Computed values

RbLaMo2O8 (P4/nnc) (at 600 K) was studied in r2SCAN, where its lattice thermal conductivity equals 1.1 W m⁻¹ K⁻¹, its isotopically pure κ_ph equals 1.1 W m⁻¹ K⁻¹, its κ_L at 100 nm grain size equals 1.1 W m⁻¹ K⁻¹, its lattice heat diffusivity equals 0.49 mm²/s, its heat capacity at constant volume (C_v) equals 2.31 MJ/(m³ K) and its C_v-weighted anharmonic phonon linewidth as % of frequency equals 6.1.

MgMo2O4 (Fd-3m) was studied in r2SCAN+U, where its formation enthalpy equals -2.25 eV atom⁻¹.

Ir8Ni2V (C2/m, #12) was studied in r2SCAN, where its ρλ figure of merit along the worst transport axis equals 10.9 ×10⁻¹⁶ Ω m².

BiCa2SrN3 (C2/m, #12) was studied in r2SCAN, where its ρ equals 4.60 g/cm^3, its ΔE vs. competing phases equals 34 meV/atom, its E_coh equals 4.06 eV atom⁻¹ and its density of states at the Fermi level equals 0.24 per eV per atom.

InHg2Au2PdLa3 (Amm2, #38) was studied in r2SCAN, where its Fermi-level density of states equals 0.67 per eV per atom.

Within r2SCAN+rVV10, In2GeTe4 (I-4, #82) (remark: has imaginary modes) is found to have a lowest phonon frequency ω_min (imaginary shown as negative) of -28 cm-1, an ω_max of 180 cm-1 and a highest LO phonon frequency at Γ of 177 cm-1.

ScKS4 (P4/nbm, #125) was studied in r2SCAN shifted to the HSE06 gap, where its calculated onset–gap separation (E_onset − E_gap) equals 1.26 eV, its E_onset (direct absorption, α = 10/μm) equals 2.97 eV, its direct absorption coefficient at 589 nm equals 0.00 per μm and its ideal solar cell efficiency for a 0.5 μm thick absorber with direct absorption only equals 3.4 %.

Within r2SCAN, AlPt5Hf (P4/mmm, #123) is found to have an ε_2^inter(3 eV) of 26 and an ε_2^inter(5 eV) of 8.7.

AgMg(110) on a C-terminated WC(0001) substrate was studied in r2SCAN+rVV10, where its work of separation equals 3.83 J/m², its work of adhesion W_ad (at most 2γ_metal) equals 2.18 J/m², its Young's contact angle equals 0 degrees and its interfacial distance equals 1.59 angstrom.

CuSmBaTeSe2 (Cmcm, #63) was studied in r2SCAN+rVV10 (remark: 4f levels left out), where its energy above the ground-state hull equals 30 meV/atom, its ρ equals 6.12 g/cm^3 and its formation energy per atom including spin-orbit coupling equals -1.691 eV atom⁻¹.

Within r2SCAN, a (01-11) slab of GeB39As37Te (P3, #143) (remark: may be polar) is found to have an E_surf of 1.66 J/m².

Within r2SCAN, Zn2CuF8 (C2/m, #12) is found to have a principal component of the electric field gradient at the copper site of -0.53 ×10²¹ V/m², a η of the EFG at Cu of 0.99, a Cu quadrupolar coupling constant C_Q (absolute value) of 2.81 MHz, a max. NQR freq. (Cu) of 1.61 MHz, a principal component of the electric field gradient at the zinc site of -1.91 ×10²¹ V/m² and a η of the EFG at Zn of 0.02.

Experimentally, CdCO3 (R-3c) has a bulk modulus of 98 GPa (powder, 295 K, X-ray P-V data to 7.3 GPa). Within RPBE, otavite (CdCO3) (R-3c) is found to have an incompressibility of 76 GPa.

pyrochlore Tc2Dy2O7 was studied in r2SCAN and HSE06, where its ε_∞ equals 5.26, its lattice contribution to the static dielectric constant equals 14.9, its optical index n equals 2.29, its birefringence Δn equals 0.000, its below-bandgap Fresnel reflectance equals 0.154 and its α_el equals 18.6 Å³ per formula unit.

Within r2SCAN+U, Mg2VO3 (P-3m1) is found to have an electron effective mass m_n* (density of states) of 0.39 m_0, a 300 K effective density of conduction-band states N_C of 6.1e+18 per cm³, a CB1–CB2 separation within the CBM spin channel of 0.99 eV, an effective mass of holes of 6.6 m_0, a density of states effective mass of holes of 11 m_0 and a valence band effective density of states N_v at 300 K of 9.8e+20 per cm³.

Within HSE06, Sn3Te2S (Immm) is found to have a calculated band gap in the presence of spin-orbit coupling of 0.12 eV.

Holes in Rh4InLiO8 (F-43m, #216) was studied in HSE06+SOC, where its maximum PF/τ at 300 K equals 27 ×10¹⁰ W/(m K² s), its maximum PF/τ at 600 K equals 39 ×10¹⁰ W/(m K² s) and its maximum PF/τ at 900 K equals 39 ×10¹⁰ W/(m K² s).

Within r2SCAN+SOC, holes in In2WO6 (P42/mnm) is found to have a thermoelectric power (TEP) at 900 K with doping of 1e+18 per cubic centimetre of 749 uV/K, a thermoelectric power (TEP) at 900 K with doping of 1e+19 per cubic centimetre of 551 uV/K, a thermoelectric power (TEP) at 900 K with doping of 1e+20 per cubic centimetre of 355 uV/K and a thermoelectric power (TEP) at 900 K with doping of 1e+21 per cubic centimetre of 177 uV/K.

Within HSE06, interstitial lanthanum in β-WLa2O6 is found to have a (+3/+2) defect level above the top of the valence band of 3.40 eV and a (+3/+2) defect level below the bottom of the conduction band of 1.35 eV.

Within r2SCAN, BiBaIO6 (P312, #149) is found to have an in-plane electron effective mass m*_ab of 2.5 m_0 and an electron effective mass along the c axis of 2.7 m_0.

Within r2SCAN+rVV10 with HSE06 band edges, P3121 BeF2(10-10) on P63/mmc InSe(0001) is found to have a valence-band offset (BeF2 minus InSe) of -6.21 eV and a conduction-band offset (BeF2 minus InSe) of 3.73 eV.

Within r2SCAN, IrBaF6 (R-3m, #166) is found to have a principal component of the electric field gradient at the barium site of -4.61 ×10²¹ V/m², a η of the EFG at Ba of 0.54, a Ba quadrupolar coupling constant C_Q (absolute value) of 26.3 MHz, a max. NQR freq. (Ba) of 13.8 MHz, a principal component of the electric field gradient at the fluorine site of 17.4 ×10²¹ V/m² and a η of the EFG at F of 0.22.

Within r2SCAN+SOC, n-type conduction in CdCu2GeSeS3 (Cm, #8) (remark: The undoped crystal's own electrons and holes change the coefficient by 10 μV/K or more up to 10¹⁸ per cm³ at 900 K, and the second set's often at heavier doping and lower temperature too. Those values hang on the gap, and on giving electrons and holes the same relaxation time. r2SCAN usually makes a gap too narrow. HSE06 gives these bands a gap of 1.40 eV) is found to have a (S²σ/τ)_max at T = 300 K subject to abs(S) ≥ 100 μV/K of 1.3 ×10¹⁰ W/(m K² s), a (S²σ/τ)_max at T = 600 K subject to abs(S) ≥ 100 μV/K of 3.7 ×10¹⁰ W/(m K² s) and a (S²σ/τ)_max at T = 900 K subject to abs(S) ≥ 100 μV/K of 15 ×10¹⁰ W/(m K² s).

Within EV93, a (100) slab of Sn2Ni3Sb (Cmcm, #63) (11.8 Å thick film) is found to have a workfunction of 3.97 eV.

Within r2SCAN+rVV10, amorphous Si55Y36Mg9 oxide (remark: a learned potential made the glass; this method failed its lab check; its conductivities tend to be low) is found to have a thermal conductivity (Allen-Feldman, 600 K) of 0.896 W m⁻¹ K⁻¹.

Within r2SCAN+rVV10 and r2SCAN, MoW3Se2S6 (P-6m2, #187) (remark: signs depend on the cell's orientation) is found to have a d22 of -0.2 pC/N.

Within r2SCAN with HSE06 band edges, As vacancy in chalcopyrite BeSnAs2 (I-42d) is found to have an unpaired-spin count for q = +1 of 0.00, an unpaired-spin count for q = 0 of 1 and an unpaired-spin count for q = -1 of 0.00.

Within r2SCAN, Mg2Sc5 (I4/mmm, #139) is found to have a real part of the relative permittivity at 633 nm of -4.6 and an imaginary part of the dielectric constant at a wavelength of 633 nm of 17.

Within r2SCAN+rVV10, a-ZrO2–La2O3 (69.3 mol% ZrO2, 30.7 mol% La2O3) (remark: a learned potential made the glass) is found to have a harmonic specific heat at 500 K of 0.445 kJ/(kg K) and a harmonic specific heat at 600 K of 0.457 kJ/(kg K).

Cu2BaO2 (I41/amd, #141) (temperature: 300, bands: hse06, carriers: holes, doping: 19) was studied in r2SCAN's bands fitted to HSE06's (with spin-orbit coupling), where its E_g used (HSE06+SOC) equals 2.71 eV.

The (114) surface of scheelite-type CaMoO4 (I41/a) was studied in r2SCAN, where its E_surf equals 0.65 J/m².

Experiment gives Co2SiO4 (Pnma) a volume of 10.56 Å³/atom (diffraction). Within r2SCAN+U, Co2SiO4 (Pnma, #62) is found to have a mean atomic volume of 10.6 A^3/atom.